Calculated properties

At the r²SCAN level, NiNbTaP in P2₁/m shows a calculated band gap with SOC of 0.00 eV.

According to r²SCAN, BaCa₆O₁₇P₄ in R-3m has a P–O nearest-neighbor distance of 1.53 Å, a Ca–O nearest-neighbor distance of 2.36 Å and a Ba–O nearest-neighbor distance of 2.82 Å.

According to r2SCAN + spin-orbit coupling, holes in Li4WO5 in P-1 has a highest power factor normalised by the relaxation time at room temperature of 19 ×10¹⁰ W/(m K² s), a highest power factor normalised by the relaxation time at 600 K of 21 ×10¹⁰ W/(m K² s) and a highest power factor normalised by the relaxation time at 900 K of 21 ×10¹⁰ W/(m K² s).

At the r²SCAN level, Fe₂CoSe₄ in Cm shows a C46 of 1.2 GPa.

At the r2SCAN + spin-orbit coupling level, electrons in anti-Ruddlesden-Popper Sr4Sb2O in I4/mmm shows a S at carrier concentration 1e+18 cm⁻³ and T = 300 K of -340 μV/K, a S at carrier concentration 1e+19 cm⁻³ and T = 300 K of -158 μV/K and a S at carrier concentration 1e+20 cm⁻³ and T = 300 K of -47 μV/K.

According to r²SCAN, AgIrCa₂C in P4/mmm has a Ca 3d partial density of states at the Fermi level per eV per Ca atom of 0.28, an Ir 5d partial density of states at the Fermi level per eV per Ir atom of 0.32, an Ag 4d partial density of states at the Fermi level per eV per Ag atom of 0.018 and a C 2p partial density of states at the Fermi level per eV per C atom of 0.22.

According to HSE, dilead trioxide in Pnma has a V/N of 18.1 Å³/atom. In the lab, Pb2O3 (P21/c) shows a volume of 15.28 Å³/atom (diffraction).

At the r²SCAN level, Al₃Zr₅Sc in P6₃/mcm shows an occupation n_3d per Sc atom of 1.8, a Sc 3d-band center vs. EF (occupied states) of -1.26 eV, an occupation n_4d per Zr atom of 3.1, a Zr 4d-band center vs. EF (occupied states) of -1.39 eV, an occupation n_3p per Al atom of 2.4 and an Al 3p-band center vs. EF (occupied states) of -1.96 eV.

According to r²SCAN, AlInO₃ in R3c has a rigidity modulus of 108 GPa and a Young's modulus E of 273 GPa.

At the r²SCAN level, Rh₂YP in Cmcm shows an occupation n_4d per Y atom of 2.0, an Y 4d-band center vs. EF (occupied states) of -2.99 eV, an occupation n_4d per Rh atom of 8.2, a Rh 4d-band center vs. EF (occupied states) of -3.22 eV, an occupation n_3p per P atom of 3.5 and a P 3p-band center vs. EF (occupied states) of -5.41 eV.

At the PET-OMat-S (machine-learned potential) level, Pt5NiAu4 in P4/mmm shows a wavenumber of the lowest-lying optical phonon at the Brillouin zone centre (negative if imaginary) of 22.35 cm^-1.

At the r²SCAN level, Rh₅NbTi₄ in P4/mmm shows a B0 of 208 GPa.

At the HSE06+D3 level, SnSSe in Pmn2₁ shows a unit-cell parameter a of 3.735 Å, a cell parameter along the b axis of 6.451 Å, a unit-cell edge length c of 12.49 Å, a ρ of 5.068 g/cm3 and a mean nearest-neighbour distance of 2.601 Å.

At the r2SCAN + spin-orbit coupling level, electrons in AgZnF3 in Pm-3m shows a S at carrier concentration 1e+18 cm⁻³ and T = 600 K of -478 μV/K, a S at carrier concentration 1e+19 cm⁻³ and T = 600 K of -283 μV/K and a S at carrier concentration 1e+20 cm⁻³ and T = 600 K of -113 μV/K.

At the r²SCAN level, the Ti_{Hf}–P_{Si} complex in zircon-type hafnium(IV) silicate (remark: P_Si–Ti_Hf(-5) may not be converged) shows a metastable charge-state transition level (5-/4-) referenced to the VBM of 5.94 eV.

At the r²SCAN level, Ba2TmRuO6 in Fm-3m shows a B/G of 1.69, a P-wave velocity VP of 6.10 km/s, a shear sound velocity of 3.51 km/s, a mean sound velocity vm of 3.89 km/s, a Debye temperature θD of 478 K and a κph,min of 1.2 W/(m K).

According to r²SCAN, GaCdPSe in R3m has a calculated minimum direct energy gap of 1.052 eV.

At the r²SCAN level, SnGaMn₆C₂ in P4/mmm shows a B0 of 104 GPa.

At the r2SCAN+rVV10 level, a Fm-3m Pt(100)/P-6m2 TaN(10-11) junction, fit 4 shows a work per unit area to separate the interface into two free surfaces of 5.90 J m⁻², a minimum distance across the interface d_min of 2.60 Å and a work function difference (film minus the substrate) of 1.57 eV.

At the r2SCAN+rVV10 level, CdMgTe₂ in R3m (at 300 K) shows a lattice contribution to the thermal conductivity parallel to a of 6.1 W/(m K), a b-axis lattice thermal conductivity of 6.1 W/(m K) and a LTC along the c-axis of 5.4 W/(m K).

At the r2SCAN and r2SCAN+rVV10 level, AsOF in P2₁ (remark: signs depend on the cell's orientation) shows an optical-phonon contribution to the Pockels tensor element r52 of 1.13 pm/V, an optical-phonon contribution to the Pockels tensor element r63 of 1.01 pm/V, an optical-phonon contribution to the Pockels tensor element r12 of 1.01 pm/V, an optical-phonon contribution to the Pockels tensor element r43 of -0.87 pm/V, an optical-phonon contribution to the Pockels tensor element r41 of 0.74 pm/V and an optical-phonon contribution to the Pockels tensor element r22 of -0.53 pm/V.

According to r2SCAN+U, NpCsBr₆ in P-31c has a Np–Br nearest-neighbor distance of 2.69 Å and a Cs–Br nearest-neighbor distance of 3.76 Å.

At the r²SCAN level, Rh₃V₁₃ in Amm2 shows a ρλ along the worst axis of 11.9 ×10⁻¹⁶ Ω m².

At the HSE level, Y5AgSe4 in C2/m shows a calculated electronic band gap of 0.00 eV.